Ga4AlAs3Sb2 in R3m, no. 160, +2.4% biaxial strain in the (10-10) plane by GAM (remark: doubtful: differences from other cells or methods may come from unequal k-meshes, smearings or other settings) => frequency of the lowest Γ-point optical mode (negative values denote imaginary frequencies) 32.91 cm-1
AgFe3(CO3)4 in R32 by r2SCAN+U => formation energy relative to the convex hull 28 meV per atom, density 4.10 g/cc
HfSnSe4 in P2/c, no. 13 by r2SCAN+rVV10 => heat of formation -0.9 eV/atom
MgAuP in P3m1, no. 156 by DFT-r2SCAN => width of the energy range where the principal components of Re ε differ in sign 0.00 eV, average imaginary part of the interband relative permittivity (800–2500 nm) 5.0
chalcopyrite CuGaS2 in I-42d, no. 122, Ga on the S site (Ga_{S}) by r2SCAN with HSE06 band edges => emission FWHM at 300 K for electron capture in charge state +1 0.24 eV
TiCo6Ga5 in Cmmm, no. 65 by DFT-r2SCAN => (ρλ)_max (worst transport axis) 50.8 ×10⁻¹⁶ Ω m²
K2PbUSe4 in P2/m, no. 10 by r2SCAN+rVV10 => electron effective mass mn* (density of states) 4.3 mₑ, CB effective density of states at 300 K 2.3e+20 cm⁻³, gap to the next-higher conduction band in the same spin channel 0.13 eV, effective mass (holes) 2.1 mₑ, hole density-of-states effective mass 4.7 mₑ, VB effective density of states at 300 K 2.6e+20 cm⁻³
Mn5CrO8 in C2/m, no. 12 by r2SCAN+U => B0 160 GPa
Mg2V2I3Br5 in Cm by HLE17 (remark: not the ground state) => maximum spin magnetic moment on a single atom 2.832 Bohr magnetons
BaMg2In4Al in R-3m by DFT-r2SCAN => unscreened intraband plasma energy 5.37 eV, lowest unscreened intraband plasma energy over electric-field directions 2.56 eV, lowest plasmon frequency 10.70 eV, plasmonic quality factor −ε1/ε2 at 633 nm 0.72, solar absorptance at zero transmittance 25 %, T_vis of a 10 nm film 18 %
NbMn2 in P63/mmc, no. 194 by DFT-r2SCAN => heat of formation -0.1 eV/atom [experiment: formation enthalpy = -45.2 kJ/mol (at 298 K, by drop calorimetry)]
Cu2O(SeO4) in C2/c by DFT-r2SCAN => largest atomic magnetic moment 0.63 Bohr magnetons, saturation magnetic polarisation Js 0.00 T, energy of the lowest non-ferromagnetic order relative to the ferromagnetic state -15 meV per magnetic atom